1. AgCuIn2S4 (space group I-4): r2SCAN volume 22.8 Å³ per atom
2. Rh5CuAl4 (space group P4/mmm): PET-OMat-S (machine-learned potential) volume 13.4 Å³ per atom
3. Ag<sub>2</sub>TiWO<sub>6</sub> (space group R3, rhombohedral): r2SCAN volume 12.9 Å³ per atom
4. Mo<sub>2</sub>Fe<sub>2</sub>Ca<sub>3</sub>O<sub>12</sub> (space group P1, No. 1): r2SCAN+U volume 11.8 Å³ per atom
5. Pt<sub>2</sub>Ti<sub>2</sub>Mg (space group P4/mbm, No. 127): r2SCAN volume 16.9 Å³ per atom
6. NaMnCl3 (space group R-3): r2SCAN+U volume 23.4 Å³ per atom [experimental value: volume = 23.36 Å³/atom (diffraction)]
7. SnTiCrO<sub>6</sub> (space group P4<sub>2</sub>nm, No. 102): r2SCAN+U volume 10.7 Å³ per atom
8. Rb<sub>2</sub>SBr<sub>4</sub>I<sub>2</sub> (space group C2/m, No. 12): r2SCAN volume 35.2 Å³ per atom
9. Zn<sub>2</sub>SiO<sub>4</sub>-IV: r2SCAN volume 11.5 Å³ per atom [experimental value: Zn2SiO4 (R-3): volume = 12.52 Å³/atom (diffraction)]
10. RbCeZn2Br8 (space group R-3): r2SCAN+U volume 33.9 Å³ per atom
11. MgZrIrIn (space group F-43m), -1.5% biaxial strain in the (001) plane: PBEsol volume 17.5 Å³ per atom
12. InCd<sub>2</sub>AgS<sub>4</sub> (space group I-42m, No. 121): WC volume 24.6 Å³ per atom
13. Ga<sub>5</sub>Co<sub>6</sub>Fe (space group Cmmm, No. 65): r2SCAN volume 11.6 Å³ per atom
14. IrLaGeN (space group P4/nmm, No. 129): r2SCAN volume 17.5 Å³ per atom
15. Ca2Ga3Ge (space group Cm): r2SCAN volume 21.2 Å³ per atom
16. Y<sub>2</sub>C<sub>2</sub>F (space group C2/c, No. 15): r2SCAN volume 16.0 Å³ per atom